Computed values

[DFT (r2SCAN)] MgScY4 (No. 123): energy above hull = 45 meV/atom, cohesive energy = 3.70 eV/atom, states at Fermi level = 0.98 per eV per atom, unenhanced Sommerfeld coefficient = 13.92 mJ/(mol K²), density = 3.88 g/cm³
[DFT (r2SCAN)] Fe2YLaSi2 (No. 99): energy above hull = 81 meV/atom, cohesive energy = 4.95 eV/atom, states at Fermi level = 0.68 per eV per atom, unenhanced Sommerfeld coefficient = 9.66 mJ/(mol K²), density = 5.60 g/cm³
[DFT (r2SCAN)] GaRhMg4 (No. 15): energy above hull = 138 meV/atom, cohesive energy = 2.74 eV/atom, states at Fermi level = 0.39 per eV per atom, unenhanced Sommerfeld coefficient = 5.46 mJ/(mol K²), density = 3.72 g/cm³
[DFT (r2SCAN)] AuPdSb2 (No. 164): energy above hull = 28 meV/atom, cohesive energy = 3.38 eV/atom, states at Fermi level = 0.39 per eV per atom, unenhanced Sommerfeld coefficient = 3.64 mJ/(mol K²), density = 10.21 g/cm³, formation energy with spin-orbit coupling = -0.226 eV/atom
[DFT (r2SCAN)] SnZn2Rh5 (No. 139): energy above hull = 65 meV/atom, cohesive energy = 4.52 eV/atom, states at Fermi level = 0.51 per eV per atom, unenhanced Sommerfeld coefficient = 9.60 mJ/(mol K²), density = 11.16 g/cm³, formation energy with spin-orbit coupling = -0.340 eV/atom
[DFT (r2SCAN)] Ga3AgZr3 (No. 12): energy above hull = 77 meV/atom, cohesive energy = 4.61 eV/atom, states at Fermi level = 0.56 per eV per atom, unenhanced Sommerfeld coefficient = 9.17 mJ/(mol K²), density = 7.41 g/cm³
[DFT (r2SCAN)] Sc5CoRh4 (P4/mmm): energy above hull = 0.0 meV/atom, cohesive energy = 5.58 eV/atom, states at Fermi level = 0.26 per eV per atom, unenhanced Sommerfeld coefficient = 6.1 mJ/(mol K²), density = 7.07 g/cm³
[DFT (r2SCAN)] AlAg2Y2 (No. 71): energy above hull = 59 meV/atom, cohesive energy = 3.87 eV/atom, states at Fermi level = 0.70 per eV per atom, unenhanced Sommerfeld coefficient = 8.20 mJ/(mol K²), density = 6.13 g/cm³
[DFT (r2SCAN)] PbBaTe2 (No. 166): lowest optical phonon at the zone centre (negative if imaginary) = 40.13 cm⁻¹, mean linear thermal expansion coefficient at 300 K = 18.35 10⁻⁶/K, mean Grüneisen parameter at 300 K = 1.933, heat capacity at constant pressure at 300 K = 101.80 J/(mol K), entropy at 298.15 K = 212.56 J/(mol K)
[DFT (r2SCAN)] La3Ru3Al (Cmcm): energy above hull = 72 meV/atom, cohesive energy = 5.23 eV/atom, states at Fermi level = 0.60 per eV per atom, unenhanced Sommerfeld coefficient = 9.80 mJ/(mol K²), density = 7.89 g/cm³
[DFT (r2SCAN)] CuRhNiTi (No. 216): energy above hull = 88 meV/atom, cohesive energy = 5.10 eV/atom, states at Fermi level = 0.38 per eV per atom, unenhanced Sommerfeld coefficient = 3.60 mJ/(mol K²), density = 8.88 g/cm³
[PBEsol+DMFT] Ga6CoBa (No. 123), pressure: 15 GPa: electronic heat capacity coefficient γ = 8.784 mJ/(mol K²)
[DFT (r2SCAN)] Sr5CaO6 (C2/m): isochoric heat capacity (50 K) = 49 J/(mol K), isochoric heat capacity (100 K) = 142 J/(mol K), isochoric heat capacity (200 K) = 234 J/(mol K), isochoric heat capacity (298 K) = 266 J/(mol K), isochoric heat capacity (600 K) = 290 J/(mol K), isochoric heat capacity (1000 K) = 296 J/(mol K)
[PBEsol+DMFT] CuPdBr6 (No. 12): electronic heat capacity coefficient γ = 10.272 mJ/(mol K²)
[DFT (r2SCAN)] Hf2N2Te (No. 164): energy above hull = 13 meV/atom, cohesive energy = 6.54 eV/atom, states at Fermi level = 0.10 per eV per atom, unenhanced Sommerfeld coefficient = 1.15 mJ/(mol K²), density = 10.41 g/cm³, formation energy with spin-orbit coupling = -1.623 eV/atom
[r2SCAN+rVV10] amorphous Zr–Sr–O (28.8 at.% Zr, 6.8 at.% Sr and 64.4 at.% O) (remark: a learned potential made the glass): vibrational entropy at 300 K = 2.44 k_B per atom, zero-point energy = 64.7 meV/atom
[DFT (r2SCAN)] FeCoSc glass (atomic ratio Fe:Co:Sc = 69:16:15) (remark: a learned potential made the glass; some cells are partly ordered): vibrational entropy at 300 K = 3.61 k_B per atom, zero-point energy = 35.8 meV/atom
[r2SCAN+U] V2O3 (No. 2): isochoric heat capacity (50 K) = 6.5 J/(mol K), isochoric heat capacity (100 K) = 28.5 J/(mol K), isochoric heat capacity (200 K) = 70.5 J/(mol K), isochoric heat capacity (298 K) = 93.0 J/(mol K), isochoric heat capacity (600 K) = 115.0 J/(mol K), isochoric heat capacity (1000 K) = 121.0 J/(mol K); vs observed: V2O3 (R-3c): heat capacity = 103.2 J/(mol K) (298.15 K, evaluated compilation)
[PBEsol+DMFT] L12 TiPt3 (Pm-3m): electronic heat capacity coefficient γ = 2.948 mJ/(mol K²)
[PBEsol+DMFT] AlNiLa (No. 12), [010], [100] shear strain component = +3.38%: electronic heat capacity coefficient γ = 3.384 mJ/(mol K²); vs observed: unstrained AlNiLa (phase not stated): Sommerfeld coefficient = 1.899 mJ/(mol K²) (heat capacity)
[r2SCAN+rVV10] amorphous SiC5.667 (mass density 2.106 g cm⁻³) (remark: a learned potential made the glass): vibrational entropy at 300 K = 0.995 k_B per atom, zero-point energy = 141 meV/atom
[DFT (r2SCAN)] Cr (Im-3m): energy above hull = 0.0 meV/atom, cohesive energy = 3.49 eV/atom, states at Fermi level = 0.10 per eV per atom, unenhanced Sommerfeld coefficient = 0.24 mJ/(mol K²), density = 6.65 g/cm³; vs observed: cohesive energy = 397 kJ/mol (atomization energy), Sommerfeld coefficient = 1.4 mJ/(mol K²) (bcc), density = 7.19 g/cm³ (at STP)
[DFT (r2SCAN)] GaCuYLa (No. 216): energy above hull = 86 meV/atom, cohesive energy = 4.09 eV/atom, states at Fermi level = 0.68 per eV per atom, unenhanced Sommerfeld coefficient = 6.36 mJ/(mol K²), density = 6.23 g/cm³
[PBEsol+DMFT] NiPtTe4 (No. 12): electronic heat capacity coefficient γ = 7.182 mJ/(mol K²)